Simulation summary

PBE+D3(BJ) run on MoSeTe [C2/m], two-dimensional structure, layer number N = 1 finished: cleaving energy = 0.56 J/m^2
r2SCAN, for the best-conducting or the mean polarisation run on LiAuSb [F-43m] finished: energy ħω_pl of the lowest plasma resonance (highest-conductivity or mean polarisation) = 2.46 eV
r²SCAN run on LiIrZn2 [Fm-3m] finished: ρ = 10.26 g/cc, E_coh = 3.28 eV per atom, total density of states (TDOS) at EF = 0.26 per eV per atom
rev-vdW-DF2 run on BaSbF [Imm2] finished: net magnetization = 0.00 μB/atom
GGA-PBEsol run on CaCdC2O6 [R-3] (remark: without LO-TO splitting) finished: highest Γ-point phonon frequency = 1409 1/cm
GGA-PBEsol run on L10 AuCu [P4/mmm] finished: lowest zone-center optical phonon frequency (negative if imaginary) = 156.2 1/cm
r2SCAN+U run on monoclinic lithium manganese dioxide finished: ρ = 4.22 g/cc; vs experiment: LiMnO2 (orthorhombic, Pmmn): density = 4.2 g/cm³
r2SCAN+rVV10 run on SrZrN2 [R-3m] finished: ρ = 5.94 g/cc, E_compound − E_competing phases = -98 meV per atom, E_coh = 6.02 eV per atom
LDA run on rutile-type osmium(IV) oxide, at 15 gigapascals finished: average volume per atom = 9.7 A^3/atom; vs experiment: OsO2 (P42/mnm) at ambient pressure: volume = 10.75 Å³/atom (diffraction)
HSE run on wurtzite magnesium selenide [P63mc] finished: calculated Eg (direct) = 3.68 eV; vs experiment: MgSe (zincblende, F-43m): band gap = 4.0 eV
HSE run on NaZn(SO4)F [C2/c] finished: net magnetization = 0.00 μB/atom
RPBE run on δ′-niobium mononitride, at 8 gigapascals finished: electronic density of states near the Fermi level (within about 0.2 eV) = 0.209 states/eV per atom, mean Fermi speed = 4.384 10⁵ m/s
r2SCAN+U run on Ba2CoCrO6 [Fm-3m] finished: calculated VBM–CBM gap = 0.72 eV
GGA-PBEsol run on PbGeSeTe [R3m] finished: bulk modulus B0 = 44 GPa
r²SCAN run on Ca4Y2NiPt [Amm2] finished: average volume per atom = 29.7 A^3/atom
r²SCAN run on LiNi2Al5 [I4/mmm] finished: ρ = 3.87 g/cc, E_coh = 3.95 eV per atom, total density of states (TDOS) at EF = 0.409 per eV per atom